DFT results

crystal & symmetry & case & theory & remark & result & observed \\
\hline
scandium copper manganese germanide ScCuMnGe$_{2}$ & I$\bar{4}$m2 & - & HSE06 & doubtful & heat of formation -0.39 eV/atom & - \\
FeCo$_{3}$Au$_{3}$ intermetallic & Cm & - & HISS & - & net magnetic moment μ 1.34 μB per atom & - \\
Ba$_{3}$Pb$_{2}$(BO$_{3}$)$_{3}$Br & C222$_{1}$ & - & r2SCAN & - & bulk modulus B$_{0}$ 52 GPa & - \\
amorphous hafnium aluminum oxide (Hf$_{0.71}$Al$_{0.29}$O$_{1.855}$) & - & - & r2SCAN+rVV10 & a learned potential made the glass & Cahill-Pohl minimum thermal conductivity at 300 K 1.0 W/m-K; κ$_{min}$ (Cahill-Pohl, high-T limit) 1.2 W/m-K; longitudinal sound velocity 5.26 km/s; transverse sound velocity 2.78 km/s & - \\
ZrMnRh4Zn2 & P4/mmm & - & r2SCAN & - & maximum ρλ over the transport axes 20.4 ×10⁻¹⁶ Ω m² & - \\
TiGeO$_{4}$ & Cmmm & evaluated at temperature T = 600 K & r2SCAN & - & a-axis lattice thermal conductivity of a single 100 nm grain 4.6 W/m-K; lattice thermal conductivity along the b axis within a single 100 nm grain 6.1 W/m-K; c-axis κ$_{ph}$ within one 100 nm crystallite 10 W/m-K & - \\
Mn$_{2}$Rh intermetallic & Cmcm & - & r2SCAN & - & N(E$_{F}$) 0.45 per eV per atom & - \\
Fm-3m NdTe(100) on P4/nmm BaHBr(001) & - & - & r2SCAN+rVV10 with HSE06 band edges & this method failed a lab check: a barrier's change between two metals on one substrate; 4f levels left out & barrier height Φ$_{Bn}$ 0.537 eV; barrier height Φ$_{Bp}$ 3.54 eV & - \\
Hf$_{2}$Mn$_{3}$Co intermetallic & P4$_{3}$32 & - & r2SCAN & - & site magnetic moment (max.) 3.11 μB; magnetic polarization J 1.03 T; Fermi-level spin polarization magnitude 20 %; energy of the lowest non-ferromagnetic order relative to the ferromagnetic state 10 meV per magnetic atom & - \\
Ba$_{2}$SiSe$_{4}$ & P2$_{1}$/m & - & an estimate of Ce³⁺'s light (r2SCAN+U ΔSCF and a learned potential's force constants) & - & Ce(III) luminescence Stokes shift (est.) 0.07 eV & - \\
Ti$_{3}$TaCo$_{4}$ intermetallic & R$\bar{3}$m & - & r2SCAN + spin-orbit coupling & - & magnetic anisotropy constant K 0.49 MJ/m³; magnetic anisotropy energy (MAE) 0.083 meV per magnetic atom; magnetic anisotropy field H$_{K}$ 2.5 T; dimensionless magnetic hardness (κ) 1.60; theoretical (BH)_max 48 kJ/m³; total spin magnetisation (μ₀M_spin) 0.49 T & - \\
a-Te-As-Ge (34 at.% As and 30 at.% Ge, balance Te) & - & - & r2SCAN+rVV10 & a learned potential made the glass; its conductivities tend to be high & Cahill-Pohl minimum thermal conductivity at 300 K 0.31 W/m-K; κ$_{min}$ (Cahill-Pohl, high-T limit) 0.32 W/m-K; longitudinal sound velocity 2.59 km/s; transverse sound velocity 1.44 km/s & - \\
Pb4Se3Te & Cmmm & - & PBEsol & - & V/N 29.7 Å3/atom & - \\
W2Mo2S7Se & P3m1 & +0.75% biaxial strain in the (0001) plane & GFN1-xTB (tight binding) & doubtful: it relaxed to a cell whose proportions differ from the given one's by over 8% & lowest optical-branch frequency at the BZ center (negative for an imaginary mode) 14.93 1/cm & - \\
B19 MoRh & - & - & r2SCAN & - & electronic DOS in a window of about ±0.2 eV centered on the Fermi energy 0.772 states/eV per atom; ⟨v$_{F}$⟩ 5.235 10⁵ m/s & - \\
MoO$_{3}$ (100)/rhombohedral Al$_{2}$O$_{3}$ (11$\bar{2}$3) & - & - & r2SCAN+rVV10 with HSE06 band edges & - & valence band discontinuity ΔE$_{v}$ (positive if higher in MoO$_{3}$) -1.34 eV; conduction band discontinuity ΔE$_{c}$ (positive if higher in MoO$_{3}$) -6.33 eV & - \\
Al9CrO12(BO3)2 & P1 & - & r2SCAN+U & - & electron effective mass at 4° from the a axis 9.9 mₑ; conduction-band effective mass at 5° to the b direction 22 mₑ & - \\
NH$_{4}$AsO$_{2}$ & P2$_{1}$/c & - & r2SCAN+rVV10 & - & V/N 9.2 Å3/atom & volume = 9.80 Å³/atom (293 K, diffraction) \\
potassium rhodium oxide K$_{3}$RhO$_{3}$ & P$\bar{1}$ & - & r2SCAN & - & heat of formation -1.23 eV/atom & - \\
FeBrCl$_{2}$ & Imma & - & r2SCAN+U+rVV10 & - & maximum sphere-projected spin moment 3.91 μB & - \\
CsCdAsBr$_{6}$ & P312 & - & HSE06 & - & computed minimum vertical gap between the valence and conduction bands 4.02 eV; computed E$_{gap}$ with SO coupling 3.77 eV; computed minimum direct band gap with spin-orbit coupling 3.85 eV & - \\
Rb$_{2}$TiSb$_{2}$Se$_{6}$ & C2/m & - & r2SCAN+rVV10 & - & m$_{e}$* (DOS) 9.5 mₑ; 300 K effective density of conduction-band states N$_{C}$ 7.4e+20 per cm³; energy separation to the next conduction band 0.03 eV; effective mass of holes 0.24 mₑ; hole DOS effective mass 1.0 mₑ; effective DOS N$_{v}$ (T = 300 K) 2.6e+19 per cm³ & - \\
Ruddlesden-Popper Sr$_{3}$Cr$_{2}$O$_{7}$ & - & - & r2SCAN & - & Neel temperature 187 K; magnetic transition temperature from mean-field theory (MFT) 333 K; Curie-Weiss temperature θ$_{CW}$ -259 K; energy span of the magnon dispersion 104 meV; speed of the fastest magnons 33 km/s & - \\
RbNaPH & P3m1 & - & r2SCAN+rVV10 & - & m$_{e}$* (DOS) 0.33 mₑ; 300 K effective density of conduction-band states N$_{C}$ 4.8e+18 per cm³; energy separation to the next conduction band 1.28 eV; effective mass of holes 1.8 mₑ; hole DOS effective mass 2.9 mₑ; effective DOS N$_{v}$ (T = 300 K) 1.2e+20 per cm³ & - \\
Sc$_{3}$In intermetallic & Pm$\bar{3}$m & neutral In vacancy (V$_\text{In}$), In-rich growth conditions & r2SCAN & - & unrelaxed defect formation energy 3.74 eV; Δμ$_{tot}$ 2.6 μB & - \\
Cu2O(AsO4) & Pnnm & - & r2SCAN & - & EFG V$_{zz}$ (As) 7.54 ×10²¹ V/m²; η of the EFG at As 0.72; absolute value of the nuclear quadrupole coupling constant of arsenic 56.7 MHz; highest zero-field quadrupole resonance frequency of the As nuclei 30.7 MHz & - \\
Ni15Cu4Ge & P4/mmm & - & r2SCAN & - & maximum ρλ over the transport axes 15.4 ×10⁻¹⁶ Ω m²; current spin polarisation P 45 % & - \\
CaPd$_{3}$ intermetallic & I4/mmm & - & r2SCAN & - & V/N 17.1 Å3/atom & - \\
karrooite (MgTi$_{2}$O$_{5}$) & - & (110) face & r2SCAN & - & surface energy per unit area 0.88 J/m² & - \\
LiLa2YTa2O8F4 & C2/c & - & r2SCAN & - & heat of formation -3.70 eV/atom & - \\
barium cerium molybdenum oxide Ba$_{2}$CeMoO$_{6}$ & I4/m & - & r2SCAN+U & - & hole effective mass in the ab plane 12 mₑ; effective mass of holes in the c direction 8.1 mₑ & - \\
rubidium lithium protactinium selenide Rb$_{2}$LiPa$_{2}$Se$_{6}$ & C2/m & - & r2SCAN+rVV10 & - & energy above the convex hull 29 meV atom⁻¹; cohesive energy 4.60 eV/atom; mass per unit volume 5.18 g cm⁻³; formation enthalpy with spin-orbit coupling -1.593 eV/atom & - \\